Computed values

tetragonal Mg1 Se4 Zn3 in I-42m / r2SCAN, quasi-harmonic to first order, at constant pressure, with the electrons' part, if any / heat capacity at constant pressure at 300 K by r2SCAN: 188.8 J/(mol K)
Y2Pd4CuP3 in P-4m2 / DFT (r2SCAN) / energy above hull: 107 meV/atom / cohesive energy: 4.78 eV/atom / states at Fermi level: 0.37 per eV per atom / unenhanced Sommerfeld coefficient: 8.6 mJ/(mol K²) / density: 7.54 g/cm³
Sr3ZnGa3 in C2/m / DFT (r2SCAN) / energy above hull: 33 meV/atom / cohesive energy: 2.63 eV/atom / states at Fermi level: 0.64 per eV per atom / unenhanced Sommerfeld coefficient: 10.57 mJ/(mol K²) / density: 4.60 g/cm³
rhombohedral C2 Ga1 Nb4 in R-3m / PBEsol+DMFT / electronic heat capacity coefficient γ: 8.386 mJ/(mol K²)
Mg3NbAu4 in P4/mmm, +2% biaxial strain in the (001) plane, other dimensions held / PBEsol+DMFT / electronic heat capacity coefficient γ: 9.392 mJ/(mol K²)
hexagonal Nd(OH)3 / DFT (r2SCAN) / vibrational entropy (50 K): 7.0 J/(mol K) / vibrational entropy (100 K): 25.9 J/(mol K) / vibrational entropy (200 K): 71.4 J/(mol K) / vibrational entropy (298 K): 112.0 J/(mol K) / vibrational entropy (600 K): 200.9 J/(mol K) / vibrational entropy (1000 K): 274.4 J/(mol K); vs expt.: standard entropy 129.9 J/(mol K) (298.15 K, low-temperature calorimetry)
cubic Ag1 O3 V1 in Im-3 / PBEsol+DMFT / electronic heat capacity coefficient γ: 3.105 mJ/(mol K²)
La3Ni4Ge4 in Immm / DFT (r2SCAN) / vibrational entropy (50 K): 53 J/(mol K) / vibrational entropy (100 K): 158 J/(mol K) / vibrational entropy (200 K): 317 J/(mol K) / vibrational entropy (298 K): 419 J/(mol K) / vibrational entropy (600 K): 607 J/(mol K) / vibrational entropy (1000 K): 746 J/(mol K)